Simulation summary

[r²SCAN+rVV10] K2AgAsCl6 in R-3: formation energy = -1.41 eV/atom
[DFT (r2SCAN)] Hf3Rh2CuAl3 in P-62m: mean interband ε2 from 800 to 2500 nm = 32
[r²SCAN+U] Li2Mn3SnO8 in Cmc21: field gradient Vzz (Sn) = 7.96 ×10²¹ V/m², field gradient's asymmetry (Sn) = 0.33
[DFT (r2SCAN)] Ba2YHfO6 in Fm-3m: states at the Fermi level = 0.53 per eV per atom
[r²SCAN+U] rhombohedral BiFeO3 in R3c: isotropic shear modulus = 44.7 GPa, isotropic Young's modulus = 118 GPa, isotropic Poisson's ratio = 0.323, elastic constant C11 = 229 GPa, elastic constant C12 = 120 GPa, elastic constant C13 = 48.7 GPa; vs expt.: C11 215 GPa (by acoustic pump-probe spectroscopy, on a single crystal)
[DFT-PBEsol] Sr2LaF8 in Immm: volume = 13.6 Å³/atom
[BEEF-vdW] CuAgCoBr4 in I-4: volume = 30.0 Å³/atom
[HSE06 + SOC] GaAs/Zn0.9375Cd0.0625Se on GaAs(110): hole barrier from the first layer into the second = 0.915 eV, calculated first layer's gap = 1.30 eV, calculated second layer's gap = 2.23 eV
[DFT (r2SCAN)] ScZrFeSi2 in C2/m: shear modulus = 89.1 GPa, Young's modulus = 217 GPa, Poisson ratio = 0.22, density = 5.06 g/cm³, hydrostatic bulk modulus = 127 GPa, universal anisotropy index = 0.12
[DFT-PBEsol] Nb2Al3 in Fdd2: volume = 16.1 Å³/atom
[r²SCAN+rVV10] HgAlCl5 in P-1: energy above hull = 54 meV/atom, cohesive energy = 2.95 eV/atom, density = 3.42 g/cm³, formation energy with spin-orbit coupling = -1.363 eV/atom
[DFT (r2SCAN)] Zr3Cu in P4/mmm: vibrational free energy (50 K) = 24 meV/atom, vibrational free energy (100 K) = 19 meV/atom, vibrational free energy (200 K) = -4 meV/atom, vibrational free energy (298 K) = -39 meV/atom, vibrational free energy (600 K) = -189 meV/atom, vibrational free energy (1000 K) = -447 meV/atom
[DFT (r2SCAN)] NiCu8Zn3 in Pm: plasma frequency = 6.92 eV, rms Fermi velocity = 8.47 ×10⁵ m/s, resistivity times mean free path = 9.12 ×10⁻¹⁶ Ω m², lowest plasma frequency = 6.45 eV, highest plasma frequency = 7.36 eV, resistivity times mean free path along best axis = 8.62 ×10⁻¹⁶ Ω m²
[r²SCAN+rVV10] orthorhombic ScGe2 (010)/orthorhombic Zn2SnO4 (001) [spinel (100)]: shortest distance across = 1.91 Å, interface dipole = -0.901 eV
[DFT (r2SCAN)] Li4CuWO6 in C2: energy above hull = 68 meV/atom, cohesive energy = 4.99 eV/atom, density = 5.70 g/cm³, formation energy with spin-orbit coupling = -2.051 eV/atom
[DFT (r2SCAN)] Sc5HfIr6 in Immm: formation energy = -1.10 eV/atom